First-principles data

Calculations on B2NP in P3m1 with PET-OMAD-S (machine-learned potential) yield a volume per atom of 8.7 Å³ per atom.
Calculations on Na4ZnPBr3 in P63/mmc with r²SCAN yield a magnetic moment of 0.00 μB per atom.
Calculations on zinc-blende AlAs in F-43m (-3% uniaxial strain along [110]) with SevenNet-l3i5 (machine-learned potential) yield a volume per atom of 23.2 Å³ per atom. Measurements on unstrained AlAs (F-43m) find a volume of 22.67 Å³/atom (diffraction).
With r²SCAN, we obtain for EuTh2B6C3 in R-3m a volume per atom of 12.4 Å³ per atom.
Calculations on Sc2InN3 in I4/mmm (under biaxial strain of +1.5% in the (001) plane) with r2SCAN+rVV10 yield a volume per atom of 12.1 Å³ per atom.
Calculations on Mg4HfAl3B4 in P3m1 with r²SCAN yield a magnetic moment of 0.00 μB per atom.
Calculations on tricalcium uranate in P21/c with r²SCAN yield a magnetic moment of 0.00 μB per atom.
With PET-MAD-S 1.6 (machine-learned potential), we obtain for TiTaPtZn in P4mm a volume per atom of 15.9 Å³ per atom.